Calculated properties

Crystal	Space group	Case	lab value	Theory	Coefficient of the T-linear term in the electronic heat capacity [mJ/(mol K²)]
ordered Ta0.5Nb0.5S2	R3m	-	-	PBEsol+DMFT	4.026
C54 Ge2Ti	-	-	-	PBEsol+DMFT	2.904
CoMo3	Pm-3n	-	-	PBEsol+DMFT	21.168
RuZn	Pm-3m	-	-	PBEsol+DMFT	11.136
HfNiVZr	P4mm	-	-	PBEsol+DMFT	35.748
RuTaVW	P4mm	-	-	PBEsol+DMFT	4.580
CrMo2N4Ru	P3m1	ordering with P3m1 symmetry, 9% of pairs unlike	-	PBEsol+DMFT	19.704
CrMo2N4Ti	P-3m1	-	-	PBEsol+DMFT	17.848
cubic Laves phase Co2Y	-	-1.6% (111) biaxial strain	unstrained Co2Y (Fd-3m): Sommerfeld coefficient = 36.3 mJ/(mol K²)	PBEsol+DMFT	11.802
Co2ErZr	Amm2	-	-	PBEsol+DMFT	8.712
(110) RhSbY surface	F-43m	thickness t = 4.6 Å	-	PBEsol+DMFT	4.731
PdNiTe4	P2/m	+4.5% shear strain between [001] and [010]	-	PBEsol+DMFT	7.062
CoFe3Mn3Pt	P4mm	-	-	PBEsol+DMFT	82.96
FeRu3Sc4	I4/mmm	-	-	PBEsol+DMFT	93.28
BaCuO6S	P312	-	-	PBEsol+DMFT	13.104
Ba2O5Ti2	Pmmm	-	-	PBEsol+DMFT	21.393